Simulation summary

r²SCAN predicts that ordered Hf0.5Zr0.5B2 [P6/mmm] has a resistivity times mean free path along worst axis of 27.0 ×10⁻¹⁶ Ω m².
r²SCAN predicts that SrB4S7 [Pmn21] has a mean phonon frequency (Sr) of 87 cm-1, a mean phonon frequency (B) of 594 cm-1 and a mean phonon frequency (S) of 306 cm-1.
PBE0 predicts that SrHfSn2O6 [F-43m] has a calculated band gap of 4.69 eV.
r²SCAN gives Y4BSe3 [R-3m] a density of 5.44 g/cm³, an energy above competing phases of 121 meV/atom, a cohesive energy of 5.38 eV/atom and a states at Fermi level of 0.46 per eV per atom.
r2SCAN+rVV10 predicts that SrLaCu2Sb2 [P-3m1] has a formation energy of -0.87 eV/atom.
r²SCAN gives MnFeNiAl [F-43m] a nearest neighbours (Fe–Al) of 2.48 Å, a nearest neighbours (Mn–Fe) of 2.48 Å and a nearest neighbours (Mn–Ni) of 2.48 Å.
r²SCAN gives RbCa2GaO4 [Cmcm] an electron mass (along a) of 0.37 m_e, an electron mass (along c) of 0.45 m_e and an electron mass (along b) of 0.54 m_e.
r2SCAN+rVV10 gives Te0.67As0.33 glass (remark: a learned potential made the glass; this method failed its lab check; its conductivities tend to be low) a Allen-Feldman thermal conductivity (600 K) of 0.138 W/(m K).
r²SCAN gives BaFeIrAs2 [I-4m2] a log moment slope with log volume of 0.39 and a hydrostatic bulk modulus of 75.4 GPa.
r²SCAN predicts that Nb2InB3 [Cmmm] has a density of 7.28 g/cm³, a cohesive energy of 6.28 eV/atom and a states at Fermi level of 0.256 per eV per atom.
r2SCAN+U gives NiInF6 [P-1] (at 600 K) a lattice thermal conductivity of 2.6 W/(m K), an isotopically pure lattice thermal conductivity of 2.6 W/(m K), a lattice thermal conductivity in 100 nm grains of 2.3 W/(m K), a lattice thermal diffusivity of 0.83 mm²/s, an isochoric heat capacity of 3.18 MJ/(m³ K) and a heat capacity weighted anharmonic linewidth percent of frequency of 7.3.
r2SCAN+rVV10 gives tetragonal AlGaAs2(100) [zincblende (110)] on tetragonal InGaAs2(112) [zincblende (110)], fit 3 a work of separation of 1.73 J/m², a shortest distance across of 2.46 Å and an interface dipole of 0.05 eV.
r2SCAN+rVV10 with HSE06 band edges gives a N atom occupying a Se lattice site (N_Se) in Nb2Se9 [P-1] (site 2i at 0.08 0.84 0.17) an emission width at 300 K (hole capture at charge -1) of 0.33 eV.
HSE predicts that FeCo2Rh [I4/mmm] (remark: doubtful: the run may have ended in a false, metastable or unconverged electronic or spin state) has a density of states within about 0.2 eV of the Fermi level of 0.498 states/eV per atom, a spin polarisation near the Fermi level of -58.10 %, a largest spin moment on one atom of 3.490 μB and an energy relative to the I-4m2 structure of 39.24 meV/atom.
GGA-PBEsol gives CaCuO2 [P4/mmm] (+1% biaxial strain in the (100) plane) (remark: without LO-TO splitting) a highest zone-center phonon frequency of 621 cm-1. When CaCuO2 (infinite-layer, P4/mmm) is measured, the highest zone-centre phonon is 573 cm⁻¹ (film, 300 K, infrared reflectivity).
r2SCAN+rVV10 predicts that Ga3AsTe3 [Cm] has an elastic constant (C46) of 5.6 GPa.
MACE-MPA-0 (machine-learned potential) predicts that cubic molybdenum monocarbide [Fm-3m] has a volume of 10.3 Å³/atom.
r²SCAN gives VWMo2 [P4/mmm] a permittivity at 633 nm (ε1) of -1.8 and a permittivity at 633 nm (ε2) of 27.
GGA-PBEsol predicts that Ga6N3PAs2 [P3m1] has a volume of 16.2 Å³/atom.
GGA-PBEsol predicts that MgZn6Se6Te [R3m] (remark: doubtful: the gap is so narrow that the bands may be inverted) has a mean electron effective mass of 0.09 m_e.
r²SCAN gives RuRhAl2 [Fm-3m] a wavelength (dip in reflectance) of 670 nm and a reflectance (dip in reflectance) of 34 %.
sX-LDA gives the (010) facet of KGeF3 [P21/m] (11.2 Å film) a calculated smallest direct gap of 5.161 eV.
r²SCAN predicts that Al10Ge2O19 [Cmc21] has an elastic constant (C44) of 72.0 GPa, an elastic constant (C55) of 95.6 GPa and an elastic constant (C66) of 67.7 GPa.
r²SCAN predicts that TiVCu [P4/nmm] has a nearest neighbours (Cu–Cu) of 2.54 Å, a nearest neighbours (V–V) of 2.60 Å and a nearest neighbours (Ti–Cu) of 2.63 Å.